Compound & Space group & System & experimental value & Theory & Remark & Result \\
\hline
CsBaBi & Pnma & temperature: 300 & - & Boltzmann equation in PET-MAD, on a structure that the potential relaxed and DFT didn't & - & orientationally averaged κph at T = 300 K from the BTE with MLIP force constants 0.83 W/m·K; lattice thermal conductivity along the most conductive direction at 300 K from the Boltzmann transport equation with a machine-learned potential 1.06 W/m·K; lowest principal lattice thermal conductivity (LTC) at 300 K from a phonon BTE calculation with a machine learning potential (MLP) 0.64 W/m·K; lattice thermal conductivity anisotropy ratio κ_max/κ_min at 300 K (BTE, machine-learned potential) 1.64; Tr(κL)/3 of the isotope-pure crystal at 300 K from the phonon Boltzmann equation with an ML interatomic potential 0.83 W/m·K; average phonon linewidth as a percentage of frequency at 300 K from a BTE calculation with a machine learning potential (MLP) 1.7 % \\
MgCd2ZnSe4 & I-4 & - & - & PBE & - & unit-cell parameter a 6.034 angstrom; unit-cell parameter c 12.04 angstrom; mass per unit volume 4.777 g/cc; average distance from each atom to its closest neighbor 2.554 angstrom; shortest Mg–neighbor distance in the first coordination shell 2.590 angstrom; distance from Mg to its farthest first-shell neighbor 2.590 angstrom \\
rhombohedral LiAuCl₂ & R3̄m & - & - & r2SCAN+D4 & - & magnetic moment per atom 0.0 μ_B/atom \\
ZrSSe & - & nanosheet, bilayer, 180° twist, S on top of S & - & PBE+D3(BJ) & - & interlayer binding energy Eb of the two sheets 0.372 J/m^2 \\
tetragonal K₂NiPdF₆ & P4/mbm & - & - & r2SCAN+U & - & mass per unit volume 4.24 g/cc; energy relative to the most stable decomposition products 7 meV/atom \\
rhombohedral ordered InTe₀.₅Se₀.₅ & R3m & nanosheet, 1-layer-thick film & - & PBE+D3(BJ) & - & cleavage energy Ecl 0.3 J/m^2 \\
hexagonal TaBeB & P6₃/mmc & - & - & r2SCAN & - & mean atomic volume 10 Å³/atom \\
monoclinic sodium bisulfate & Cc & - & - & DD-r2SCANH & - & energy by which the lowest direct gap exceeds the band gap with the DD-r2SCANH functional 0.02 eV \\
monoclinic Na₂In₂SeS₃ & Cm & - & - & PET-OMAD-S (machine-learned potential) & - & mean atomic volume 22 Å³/atom \\
defect chalcopyrite CdGa2S4 & I-4 & - & volume 22.37 Å³/atom (diffraction) & PET-MAD-S 1.6+D3(BJ) (machine-learned potential) & - & mean atomic volume 22 Å³/atom \\
AlB2-type yttrium diboride & - & - & volume 12.12 Å³/atom (diffraction) & PET-OMAD-S (machine-learned potential) & - & mean atomic volume 12 Å³/atom \\
triclinic Be₂(HSO₄)₂(SO₄) & P1 & - & - & PBE & - & mass per unit volume 2.11 g/cc; cohesive energy per atom 4.63 eV/atom \\
orthorhombic ruthenium diselenide & Pnnm & -1.6% [010] uniaxial strain & - & PBEsol & doubtful & static dielectric constant 26 \\
germanium–silicon with 40% silicon content, grown at 900 °C and doped with gallium to 10^19.33 atoms/cm³ & - & - & - & HSE (25% exact exchange in Si, 33% in Ge) defect energies in mass action & in holes, at the solubility limit & log10 of the doping limit per cubic centimeter 20.40 \\
cubic thallium hexafluorosilicate & Fm3̄m & - & - & GLLB-SC & - & hole effective mass mh* harmonically averaged over directions 1.541 m_e \\
LiNiZnSi & F-43m & - & - & PBEsol & - & square-wire resistivity ρ (w = 8 nm, T = 300 K) 17.0 micro-ohm cm \\
hexagonal lithium cadmium borate & P6̄ & - & - & r2SCAN & - & enthalpy of formation -2.1 eV/atom \\
rock-salt tantalum carbide & Fm3̄m & - & volume 11.04 Å³/atom (diffraction) & r2SCAN & - & mean atomic volume 11 Å³/atom \\
TlScS2 & P-3m1 & - & - & r2SCAN+rVV10 & - & mass per unit volume 5.62 g/cc; cohesive energy per atom 4.75 eV/atom \\
monoclinic FeSnF₈ & C2/m & - & - & r2SCAN+U & - & mass per unit volume 4.29 g/cc \\
rhombohedral Na₂Li₂SrP₂ & R3̄m & - & - & HSE06 & - & calculated direct band gap 1.91 eV \\
Ba2HgGe & Fm-3m & - & - & r2SCAN+rVV10 & - & shear modulus G 22 GPa; elastic modulus 53 GPa \\
cubic MgS₂ & Pa3̄ & temperature: 300, carriers: holes, doping: 19 & - & r2SCAN & - & hole deformation potential 1.5 eV; high-frequency dielectric constant used as input to AMSET 5.2 \\
monoclinic Sn₃Se₂Br₂ & C2/m & - & - & DD-RSH-CAM with spin-orbit coupling & - & calculated Eg 1.0 eV \\
RbNaCdO2 & Pnma & - & - & r2SCAN & - & mass per unit volume 4.94 g/cc; energy relative to the most stable decomposition products 9 meV/atom; cohesive energy per atom 3.02 eV/atom \\
aurostibite (gold diantimonide) & - & - & - & PBEsol & without LO-TO splitting & highest Γ-point phonon frequency 160 cm-1 \\
tetragonal Rb₄Ba₅W₇O₂₈ & P4̄ & - & - & r2SCAN & - & magnetic moment per atom 0.0 μ_B/atom \\
(112̄0) rhombohedral HfTiC surface & R3m & d_slab = 7.9 Å & - & SevenNet-0 (machine-learned potential) & - & E_surf 2.3 J/m^2 \\
monoclinic Bi₄Cd₂O₇I₂ & P2₁ & - & - & r2SCAN+D4 & - & magnetic moment per atom 0.0 μ_B/atom \\
CsNa2Pb2Cl7 & I4/mmm & - & - & r2SCAN & - & mean atomic volume 31 Å³/atom \\
orthorhombic NiMnSe₂ & Pmma & - & - & r2SCAN+rVV10 & - & mass per unit volume 6.38 g/cc; cohesive energy per atom 4.06 eV/atom \\
orthorhombic MnCoGe₄ & Aea2 & - & - & r2SCAN & - & magnetic moment per atom 0.5 μ_B/atom \\